Simulation summary

r²SCAN+rVV10, against HSE06's band edges gives a hydrogen interstitial in VCu2AgTe4 in P-42m, #111 a defect donor level below the conduction band edge of 0.62 eV, an acceptor ionization energy of 0.51 eV, an ionization energy of the deepest defect level, measured from the nearer band edge of 0.51 eV and an E_f(H_i⁺, EF = E_VBM) of 1.39 eV.

r²SCAN gives a dilute solid solution of aluminum in HfB12 (hafnium dodecaboride) in Fm-3m, #225 (remark: it replaces Hf; with a chemical potential of -3.21 eV for the replaced atom) an E_sol relative to the pure solute element of 1.08 eV.

r²SCAN predicts that RuAl (ruthenium monoaluminide) in P2/m, #10 has a mean atomic volume of 13.7 Å³ per atom. Experimentally, RuAl (Pm-3m) has a volume of 13.39 Å³/atom (diffraction).

r²SCAN+U gives Fe2MgCu3O8 in R-3m, #166 a single-crystal elastic constant C11 of 284 GPa, a single-crystal elastic constant C12 of 157 GPa, a single-crystal elastic constant C13 of 130 GPa, a single-crystal elastic constant C33 of 301 GPa, a single-crystal elastic constant C44 of 56.9 GPa and a single-crystal elastic constant C14 of 23.1 GPa.